DFT results

Within DFT (r2SCAN), monoclinic Sc5SiO5 in #12 is found to have a hyperbolic window width of 0.49 eV and an interband ε_2 averaged over 800–2500 nm of 2.4. Within DFT (r2SCAN), La3Pt2Sn7 in Cmmm is found to have a DOS at the Fermi level of 0.32 per eV per atom. Within r2SCAN with HSE06 band edges, a substitutional Si impurity at the P site (Si_P) in skutterudite iridium triphosphide in #204 (at the allowed chemical potentials that minimize its formation energy) is found to have an E_form (E_F at midgap) of -0.38 eV. hexagonal Zr3NiRhCuAl3 in #174 was studied in DFT (r2SCAN), where its stiffness coefficient c11 equals 233 GPa, its stiffness coefficient c12 equals 75.8 GPa, its stiffness coefficient c13 equals 126 GPa, its stiffness coefficient c33 equals 184 GPa and its stiffness coefficient c44 equals 99.1 GPa. The (100) surface of Ti4Ta4W3 in C2/m (14.4 Å film) was studied in hybrid DFT (HSE06), where its density of states within about 0.2 eV of the Fermi energy equals 0.884 states/eV per atom. Within PBE0, hexagonal Zn2Mo3O8 in #186 (structure optimized with r2SCAN+U) is found to have a calculated E_g (direct) of 3.68 eV. Experiment gives it a smallest direct gap of 1.9 eV (single crystal, photoelectrochemical photocurrent spectrum). La3ZnIn2 in P4/mmm was studied in DFT (r2SCAN), where its reflectivity at 450 nm equals 57 %, its reflectivity at 550 nm equals 63 %, its reflectivity at 633 nm equals 58 % and its reflectivity at 650 nm equals 57 %. Within r2SCAN+U, Sr8Fe8O23 in I4/mmm is found to have a modulus of elasticity in shear of 88.1 GPa, a tensile modulus of 223 GPa, a Poisson's coefficient ν of 0.26, a density ρ of 5.47 g cm⁻³, a modulus of hydrostatic compression of 156 GPa and a universal anisotropy index A^U of 0.18. Within DFT (LDA), cubic Pd2CuSn in #225 (cell parameters taken from Ni2CuSn) is found to have a density of states within about 0.2 eV of the Fermi energy of 0.315 states/eV per atom and an average Fermi velocity of 10.49 10⁵ m/s. tetragonal ordered Rb0.2K0.8I in #139 was studied in r2SCAN with spin–orbit coupling, where its valence-band spin splitting equals 0.00 meV, its linear-in-k valence-band spin-splitting parameter equals 0.00 eV Å, its magnitude of the conduction-band spin splitting equals 0.00 meV and its conduction-band spin-splitting constant α equals 0.00 eV Å. Within DFT (r2SCAN), Sm5As2O10Cl in C2/m is found to have a conduction-band density-of-states effective mass of 0.85 m₀, a conduction-band effective DOS at 300 K of 2e+19 per cm³, a gap to the next-higher conduction band of 0.15 eV, an effective mass of a hole (m*_h) of 5.3 m₀, a hole density-of-states effective mass of 8.6 m₀ and an effective valence band density of states (300 K) of 6.3e+20 per cm³. The (130) surface of Zr4GeN2 in Cmcm (ending in Ge over Zr) was studied in DFT (r2SCAN), where its directionally averaged tensile surface stress equals 2.5 N/m. orthorhombic Y4PtGa3 in #44 was studied in HISS, where its density of states within about 0.2 eV of the Fermi energy equals 0.434 states/eV per atom. Within DFT (PBEsol), Zr2Si in I4/mcm is found to have a density of states within about 0.2 eV of the Fermi energy of 0.544 states/eV per atom, a direction-averaged Drude plasma frequency of 3.544 eV, an in-plane Drude plasma frequency of 2.858 eV, a free-carrier plasma energy in the c direction of 4.620 eV, an orientationally averaged ρλ figure of merit of 18.72 10⁻¹⁶ Ω m² and a ρ_0λ within the basal plane of 26.11 10⁻¹⁶ Ω m². Within DFT (r2SCAN), monoclinic Zr6C2ON3 in #12 is found to have a number of electrons in occupied 4d states per Zr atom of 2.6, a Zr 4d-band center vs. E_F (occupied states) of -4.06 eV, a number of electrons in occupied 2p states per C atom of 3.3, a C 2p-band center vs. E_F (occupied states) of -3.73 eV, a number of electrons in occupied 2p states per O atom of 5.0 and an O 2p-band center vs. E_F (occupied states) of -6.58 eV. Within SevenNet-l3i5 (machine-learned potential), tetragonal SrZrO2S in #99 is found to have a heat of formation of -2.8 eV atom⁻¹.